Computed values

We ran r²SCAN on TeO2 [Fdd2] and found that its lowest zone-center optical phonon frequency (negative if imaginary) is 141.5 cm^-1, its mean clamped-ion dielectric constant is 4.396 and its direction-averaged n(0) is 2.097. Measurements on TeO2 (alpha, tetragonal paratellurite, P41212) find an electronic permittivity of 5.38 (single crystal, along c, 300 K, FT-IR reflectance). Measurements on TeO2 (phase not stated) find a refractive index of 2.26 (single crystal, at 630 nm, anomalous Bragg diffraction geometry).
We ran r²SCAN on Mg3Au2Ga3 [Cmcm, orthorhombic] (remark: metallic, and in good metals electrons carry most of the heat) and found that its Pugh ratio (K/G) is 3.80, its v_l is 3.70 km s⁻¹, its transverse elastic wave velocity v_t is 1.63 km s⁻¹, its Debye sound velocity v_D is 1.84 km s⁻¹, its θ_D is 207 K and its amorphous limit of the lattice thermal conductivity is 0.55 W m⁻¹ K⁻¹.
When amorphous Ge22Te58Se20 is calculated with r²SCAN (remark: a learned potential made the glass), the zero-frequency dielectric constant is 18.447.
When Pt3Ag2Cu [P-3m1] (-1% uniaxial strain along [11-20]) is calculated with r²SCAN, the lowest zone-center optical phonon frequency (negative if imaginary) is 31.34 cm^-1.